Computed values

crystal & symmetry & functional & result & measured \\
\hline
K3ZnF6 & P21/c, no. 14 & HSE06 & sizes of the largest moments within atomic spheres (Zn) 0.32 μB; sizes of the largest moments within atomic spheres (F) 0.21 μB & - \\
CuMg14FeO16 & Pmmm, no. 47 & HSE06 & sizes of the largest moments within atomic spheres (Fe) 3.67 μB; sizes of the largest moments within atomic spheres (Cu) 0.48 μB; sizes of the largest moments within atomic spheres (O) 0.13 μB & - \\
GdBiCr2O8 & Imm2, no. 44 & HSE06 & sizes of the largest moments within atomic spheres (Gd) 6.89 μB; sizes of the largest moments within atomic spheres (Cr) 0.79 μB & - \\
C16H20CuN14 & P-1, no. 2 & HSE06 & sizes of the largest moments within atomic spheres (Cu) 0.73 μB & - \\
Na2NiIrO4 & P2/m, no. 10 & HSE06 & sizes of the largest moments within atomic spheres (Ni) 1.68 μB; sizes of the largest moments within atomic spheres (Ir) 0.49 μB & - \\
NiPtF6 & R-3, no. 148 & HSE06 & sizes of the largest moments within atomic spheres (Ni) 1.76 μB & - \\
Sr2Mn(BO3)2 & C2/m & HSE06 & sizes of the largest moments within atomic spheres (Mn) 4.26 μB & - \\
FeAl2TeO8 & Cmmm, no. 65 & HSE06 & sizes of the largest moments within atomic spheres (Fe) 1.76 μB & - \\
CrSbBr6 & C2, no. 5 & HSE06 & sizes of the largest moments within atomic spheres (Cr) 2.91 μB & - \\
CoBr2·4H2O & P21/c, no. 14 & HSE06 & sizes of the largest moments within atomic spheres (Co) 2.62 μB & - \\
Ag3Hg2Cl8 & C2/m, no. 12 & HSE06 & sizes of the largest moments within atomic spheres (Ag) 0.36 μB; sizes of the largest moments within atomic spheres (Cl) 0.11 μB & - \\
Ba2Fe2AlF11 & P32, no. 145 & HSE06 & sizes of the largest moments within atomic spheres (Fe) 3.42 μB & - \\
MnV3(PO4)6 & P1, no. 1 & HSE06 & sizes of the largest moments within atomic spheres (Mn) 2.59 μB; sizes of the largest moments within atomic spheres (V) 0.79 μB & - \\
Ag2Br3Cl & Pm, no. 6 & HSE06 & sizes of the largest moments within atomic spheres (Ag) 0.35 μB; sizes of the largest moments within atomic spheres (Br) 0.29 μB; sizes of the largest moments within atomic spheres (Cl) 0.21 μB & - \\
Sr6MnIn(BO3)6 & P-1, no. 2 & HSE06 & sizes of the largest moments within atomic spheres (Mn) 3.37 μB & - \\
Ag2InF6 & P42/mnm, no. 136 & HSE06 & sizes of the largest moments within atomic spheres (Ag) 0.35 μB & - \\
Fe2P2O7 & P21/c, no. 14 & HSE06 & sizes of the largest moments within atomic spheres (Fe) 3.52 μB & - \\
Na2Co2(C2O4)3·2H2O & P21/c, no. 14 & HSE06 & sizes of the largest moments within atomic spheres (Co) 2.63 μB & - \\
Co3OF5 & P-1, no. 2 & HSE06 & sizes of the largest moments within atomic spheres (Co) 2.88 μB; sizes of the largest moments within atomic spheres (O) 0.34 μB & - \\
scheelite-type KRuO4 & - & HSE06 & sizes of the largest moments within atomic spheres (Ru) 0.38 μB & ordered moment 0.57 μB (for Ru, estimated from a single weak magnetic reflection, at 3.5 K, by neutron diffraction, on a powder) \\
Mo2OCl8 & C2/m, no. 12 & HSE06 & sizes of the largest moments within atomic spheres (Mo) 0.51 μB; sizes of the largest moments within atomic spheres (O) 0.21 μB & - \\
Sr2MgTcO6 & Fm-3m, no. 225 & HSE06 & sizes of the largest moments within atomic spheres (Tc) 0.55 μB & - \\
Ni2P5O16 & P2/c, no. 13 & HSE06 & sizes of the largest moments within atomic spheres (Ni) 0.82 μB & - \\
CoMnSc2O6 & P21/c, no. 14 & HSE06 & sizes of the largest moments within atomic spheres (Mn) 2.67 μB; sizes of the largest moments within atomic spheres (Co) 2.57 μB & - \\
Cu6NbO8 & I422, no. 97 & HSE06 & sizes of the largest moments within atomic spheres (Cu) 0.69 μB; sizes of the largest moments within atomic spheres (Nb) 0.55 μB & - \\
CdMoO2(PO4) & P21/c & HSE06 & sizes of the largest moments within atomic spheres (Mo) 0.43 μB & - \\
Li8CoO5F & P1, no. 1 & HSE06 & sizes of the largest moments within atomic spheres (Co) 2.84 μB; sizes of the largest moments within atomic spheres (O) 0.24 μB & - \\
MnSb4O6Cl2 & P212121, no. 19 & HSE06 & sizes of the largest moments within atomic spheres (Mn) 4.21 μB & - \\
Ca4Ti4O11 & P1, no. 1 & HSE06 & sizes of the largest moments within atomic spheres (Ti) 0.69 μB & - \\
Ba(O2)3 & C2/c, no. 15 & HSE06 & sizes of the largest moments within atomic spheres (O) 0.47 μB & - \\
TlCa2MnCl8 & P2/m & HSE06 & sizes of the largest moments within atomic spheres (Mn) 4.50 μB; sizes of the largest moments within atomic spheres (Tl) 0.30 μB & - \\
Be3Mn4Ge3O12Se & P-43n, no. 218 & HSE06 & sizes of the largest moments within atomic spheres (Mn) 4.11 μB & - \\